First-principles data

| Compound | Space group | Case | Functional | Remark | Result | experimental value |
|---|---|---|---|---|---|---|
| YPdAu4 | R3m, #160 | - | SG4 | - | near-Fermi-level density of states (DOS, window half-width ≈ 0.2 eV) 0.476 states/eV per atom | - |
| Tl2Ga2S3Te | P3m1, #156 | pressure: 1 GPa | r2SCAN+D3(BJ) | - | theoretical Eg (direct) 0.387 eV | - |
| Lu2TiO5 | C2/c, #15 | - | r2SCAN meta-GGA | - | absolute value of the nuclear quadrupole coupling constant of titanium 29.8 MHz; highest nuclear quadrupole resonance frequency of titanium 6.32 MHz | - |
| CoScTe | F-43m, #216 | - | r2SCAN meta-GGA | - | mass density 7.05 g/cm3; energy above the convex hull of competing phases 148 meV atom⁻¹; cohesive energy per atom 4.45 eV per atom | - |
| Y4ZrZn5 | P4/mmm, #123 | - | r2SCAN meta-GGA | - | Y 4d projected DOS at the Fermi level (states/eV per Y atom) 1.28; Zr 4d projected DOS at the Fermi level (states/eV per Zr atom) 0.71; Zn 3d projected DOS at the Fermi level (states/eV per Zn atom) 0.018 | - |
| rock-salt HfN | - | - | HSE06 hybrid DFT | - | elastic modulus C44 129.8 GPa; νH 0.254; longitudinal wave speed cL in a polycrystal 6.085 km/s; polycrystalline shear wave velocity 3.495 km/s; ΘD (elastic) 511.2 K | C44 150 GPa (295 K, neutron scattering), Poisson's ratio 0.25 (cubic), Debye temperature 291 K (NaCl type, 298 K, diffraction, X-ray Debye-Waller factors) |
| Na6Ti7O14 | R-3 | (10-11) surface | r2SCAN meta-GGA | - | surface energy σ 1.08 J/m² | - |
| Sc4PtAg3 | P4/mmm, #123 | - | r2SCAN meta-GGA | - | per-atom electron population of the occupied Sc(3d) states 1.8; mean energy of the filled scandium 3d states measured from the Fermi level -2.08 eV; per-atom electron population of the occupied Pt(5d) states 9.0; mean energy of the filled platinum 5d states measured from the Fermi level -3.83 eV; per-atom electron population of the occupied Ag(4d) states 9.7; mean energy of the filled silver 4d states measured from the Fermi level -5.35 eV | - |
| cubic Ge(110)/zinc-blende BeTe(110) stack | - | - | r2SCAN+rVV10 with HSE06 band edges | - | valence-band offset (Ge minus BeTe) 1.11 eV | - |
| Ca4AsPO | I4mm, #107 | missing P atom (V_P) | r2SCAN with HSE06 band edges | further charges may be stable | unpaired-spin count for q = +3 0.00; unpaired-spin count for q = +2 1; unpaired-spin count for q = +1 0.00 | - |
| CoRu2O6 | Cmmm, #65 | - | r2SCAN+U | - | bulk modulus 218 GPa | - |
| RuV2O6 | P2_1, #4 | - | r2SCAN+U | - | mass density 5.45 g/cm3; energy above the convex hull of competing phases 18 meV atom⁻¹ | - |